Computed values

## ZrSSe (P3m1), at 4.5 GPa
DFT-LDA results
V/N: 20 Å^3/atom

## In3AlSb2As2 (C2, No. 5), at 2 GPa
HSE06 hybrid DFT results
V/N: 29 Å^3/atom

## HfMoGe (Pnma, No. 62)
MACE-MPA-0 (machine-learned potential) results
V/N: 17 Å^3/atom

## LiPaBr6 (C2/m, No. 12)
r2SCAN+rVV10 results
V/N: 31 Å^3/atom

## YbCu2Al (P6_3/mmc, No. 194)
r2SCAN meta-GGA results
V/N: 18 Å^3/atom

## Ti3S (I-4, No. 82)
r2SCAN meta-GGA results
V/N: 15 Å^3/atom

## Cu3Fe2Co (Pm, No. 6), at 6 GPa
EAM (force field) results
remark: doubtful
V/N: 11 Å^3/atom

## InGaAl2N4 (R-3m)
PET-OMAD-S (machine-learned potential) results
V/N: 10 Å^3/atom

## EuSnSeTe (R-3m, No. 166)
GGA-PBEsol results
V/N: 30 Å^3/atom

## Cs2Se2S (Cmc2_1, No. 36)
r2SCAN+rVV10 results
V/N: 37 Å^3/atom

## BaLaPtTe3 (Cmcm, No. 63)
r2SCAN+rVV10 results
V/N: 32 Å^3/atom

## MgCd2HgS4 (I-42m, No. 121)
rMS-RPBEl results
V/N: 26 Å^3/atom

## Li2CsICl2 (I-42m)
r2SCAN meta-GGA results
V/N: 30 Å^3/atom

## ordered Sc0.5Al0.5N (P4/nmm, No. 129)
GGA-PBEsol results
V/N: 10 Å^3/atom

## PbPdF5 (C2/c, No. 15)
r2SCAN meta-GGA results
V/N: 15 Å^3/atom

## Ti2RuB2 (P4/mbm, No. 127)
r2SCAN meta-GGA results
V/N: 11 Å^3/atom

## Ge2CdBi2 (I4/mmm)
DFT-LDA results
V/N: 25 Å^3/atom

## PdPt2Ga2 (C2/m, No. 12)
r2SCAN meta-GGA results
V/N: 16 Å^3/atom

## MgCN2 (P6_3/mmc, No. 194)
r2SCAN meta-GGA results
V/N: 11 Å^3/atom

## GeBrF (P2_1/m, No. 11)
r2SCAN+rVV10 results
V/N: 23 Å^3/atom

## CsAuSe3 (C2/c, No. 15)
r2SCAN+rVV10 results
V/N: 31 Å^3/atom
experiment: volume 31.67 Å³/atom (diffraction)

## Ta3O7F (Cmmm, No. 65)
r2SCAN meta-GGA results
V/N: 12 Å^3/atom

## NiAs-type AlAs, -1% uniaxial strain along [0001]
TPSS results
V/N: 18 Å^3/atom
experiment: unstrained AlAs (F-43m): volume 22.67 Å³/atom (diffraction)

## MgTiRuIr (F-43m, No. 216), -2% biaxial strain in the (111) plane
r2SCAN+rVV10 results
V/N: 14 Å^3/atom